Simulation summary

crystal	symmetry	system	method	remark	result	measured
B₄NP₂As	#25	-	GFN1-xTB (tight binding)	without LO-TO splitting	maximum zone-center phonon frequency (no LO-TO splitting) 876 cm^-1	-
Tl₂MnI₂Br₂	#12	-	r2SCAN+U+rVV10	-	average electron effective mass 0.71 m_0	-
NbVC₂	#59	superlattice period 4 + 4	r²SCAN	-	formation energy -0.6 eV/atom	-
RbGd2CuSe4	Cmcm	at 600 K	r2SCAN+rVV10	-	wavenumber below which vibrational modes carry 50% of the heat current 35 cm^-1; wavenumber below which vibrational modes carry 90% of the heat current 80 cm^-1	-
La2NbIr4Ge3	P-4m2	-	r²SCAN	-	elastic stiffness C11 214 GPa; elastic stiffness C12 141 GPa; elastic stiffness C13 134 GPa; elastic stiffness C33 224 GPa; elastic stiffness C44 59.0 GPa; elastic stiffness C66 68.6 GPa	-
SbP₄O₁₂	#4	-	r²SCAN	-	P–O nearest-neighbor distance 1.46 Å; Sb–O nearest-neighbor distance 2.09 Å	-
LuRuH₄	#40	-	HSE06	-	calculated VBM–CBM gap 0.0 eV	-
AcAgMo₂O₈	#164	-	r²SCAN	-	calculated VBM–CBM gap 3.6 eV	-
Sr₃GaN₃	#176	-	first-order quasi-harmonic phonons in HSE06 (with r2SCAN's k-mesh correction)	-	quasi-harmonic atomic volume at 300 K (HSE06) 19.39 Å³ per atom; fraction of the positive contribution to thermal expansion canceled by modes with negative Grüneisen parameters at 300 K (HSE06) 0.00 %	volume = 19.25 Å³/atom (235 K, diffraction)
stannite Cu₂ZnGeSe₄	-	single point on the r2SCAN geometry	HSE06	-	calculated direct band gap 0.81 eV	Cu2ZnGeSe4 (I-4): band gap = 1.38 eV (powder, diffuse reflectance)
Ni₂Ge(BO₃)₂	#148	-	r2SCAN+U+rVV10 shifted to the HSE06 gap	-	lowest photon energy with direct absorption coefficient α_dir ≥ 1 μm⁻¹ 4.03 eV; calculated excess of the optical onset over the energy gap 0.04 eV; lowest photon energy with direct absorption coefficient α_dir ≥ 10 μm⁻¹ 4.15 eV; α at 589 nm (direct transitions only) 0.00 per μm; theoretical maximum power conversion efficiency of a 0.5 μm thick solar cell from direct absorption 0.0 %	-
CoPt(001)/LaRh(010) junction	-	-	r2SCAN+rVV10	-	interface separation energy 2.90 J/m²; minimum distance across the interface d_min 2.78 Å; work function difference (CoPt minus LaRh) 2.36 eV	-
Sr₃Ga₄O₉	#2	Sr(3d5/2) photoemission peak	HSE06	-	core-level-to-VBM binding energy difference 129.43 eV	-
Cd3BeTe4	I-42m	interstitial H, in the growth that favours it most	r2SCAN+rVV10 with HSE06 band edges	-	formation energy ΔEf with the Fermi level at the center of the bandgap 1.84 eV	-
amorphous 83ZrO₂–17BaO (mol%)	-	-	r2SCAN+rVV10	a learned potential made the glass	vibrational specific heat (harmonic, T = 100 K) 0.182 kJ/(kg K); vibrational specific heat (harmonic, T = 150 K) 0.273 kJ/(kg K); vibrational specific heat (harmonic, T = 200 K) 0.342 kJ/(kg K); vibrational specific heat (harmonic, T = 250 K) 0.392 kJ/(kg K); vibrational specific heat (harmonic, T = 300 K) 0.428 kJ/(kg K); vibrational specific heat (harmonic, T = 400 K) 0.472 kJ/(kg K)	-
CoNb₄C₂S₄	#10	-	r²SCAN	-	net magnetic moment μ 0.0 Bohr magnetons per atom	-
NiAuGa₄	#123	-	r²SCAN	-	G-modulus 36.9 GPa; Young's modulus 99.4 GPa; Poisson ratio (ν) 0.35; density 8.86 g/cm³; bulk modulus of elasticity 107 GPa; elastic anisotropy index Aᵁ 0.32	-
CuPtGaO₄	#74	-	r²SCAN	-	frequency of the highest phonon mode 609 cm^-1; average phonon frequency 350 cm^-1; Debye temperature θD from the average phonon frequency 672 K; largest gap in the vibrational density of states (VDOS) 0 cm^-1; zero-point energy 65.1 meV per atom; mass-specific isochoric heat capacity at 298 K 0.342 kJ/(kg K)	-
CsNiF3	Pm-3m	-	HSE06	not the ground state	calculated VBM–CBM gap 5.3 eV	-
HgZnCr₂O₈	#164	-	r2SCAN shifted to the HSE06 gap	-	ordinary refractive index at 589 nm 2.39; refractive index for 589 nm light polarised parallel to the c-axis 2.30	-
Ca5Sn2Te2	Cmce	-	r2SCAN+rVV10	-	Vzz at the Sn nucleus 22.7 ×10²¹ V/m²; quadrupole asymmetry parameter for tin 0.07; Vzz at the Te nucleus -3.73 ×10²¹ V/m²; quadrupole asymmetry parameter for tellurium 0.01	-
Zn₃In₂S₆	#156	-	r2SCAN+rVV10	-	energy above the convex hull 78 meV per atom; atomization energy per atom 3.43 eV/atom; density 4.38 g/cm³	Zn3In2S6 (hexagonal): density = 4.31 g/cm³ (calculated from lattice parameters)
Rh₄PdPt₅	#123	-	r²SCAN	-	elastic stiffness C11 408 GPa; elastic stiffness C12 150 GPa; elastic stiffness C13 190 GPa; elastic stiffness C33 326 GPa; elastic stiffness C44 125 GPa; elastic stiffness C66 82.6 GPa	-
Ni₅GaAs₂	#71	-	r²SCAN	-	As 4s electron count per atom (filled states) 1.7; occupied As 4s band center relative to the Fermi level -12.18 eV; As 4p electron count per atom (filled states) 3.6; occupied As 4p band center relative to the Fermi level -4.87 eV	-
Rb₂HgO₂	#139	(110) in-plane biaxial strain of -3%, no out-of-plane cell relaxation	HSE06@PBE	-	calculated lowest direct band-gap energy E_dir 3.811 eV	-
cubic perovskite TlNiF₃	#221	-	PBEsol+U	-	volume per atom 14 Å³ per atom	-
Hf₅S₂Se₆Te₂	#156	-	LDA	-	D(E) averaged from about 0.4 eV below to about 0.4 eV above EF 0.234 states/eV per atom	-
Bi₂O₂ClBr	#99	2D sheet, 2 monolayers	HSE06@PBE	-	surface ionization energy 7.9 eV	-
Ag₂SiP₂	#122	-	r²SCAN	-	largest longitudinal piezoelectric stress constant 0.15 C/m²; maximum longitudinal piezoelectric strain constant 2.5 pC/N; highest shear-mode piezoelectric charge coefficient 10.0 pC/N; magnitude of dh 0.0 pC/N; maximum longitudinal piezoelectric voltage coefficient g33* 19.6 mV m/N; (k_t²)_max 0.1 %	-
TiRu₄Ge₃	#139	-	HISS	-	D(E) averaged from about 0.2 eV below to about 0.2 eV above EF 0.114 states/eV per atom	-
InGaSe₂	#156	2D sheet, 3 monolayers	r2SCAN+D3(BJ)	-	cleaving energy 0.3 J/m²	-
Ni₃Ga	#221	-	r²SCAN	-	G-modulus 91.0 GPa; Young's modulus 237 GPa; Poisson ratio (ν) 0.31; density 9.21 g/cm³; bulk modulus of elasticity 203 GPa; elastic anisotropy index Aᵁ 1.2	-